First-principles data

Compound  Symmetry  System  Functional  Remark  V/N [Å3/atom]  expt.
cesium triborate  P212121, no. 19  -  HSEsol  -  13.4  volume = 13.49 Å³/atom (diffraction)
Co5 Cr2 V1  I4/mmm, no. 139  -  r2SCAN  -  11.6  -
Pt3 S2 Se2 Te2  Cm, no. 8  -  optPBE-vdW  doubtful: it relaxed to a cell whose proportions differ from the given one's by over 8%  22.9  -
Ag2 Ge1 Mg1 Se4  I-4, no. 82  uniaxial [100] strain of +0.8%  PET-MAD-S 1.6 (machine-learned potential)  -  25.8  -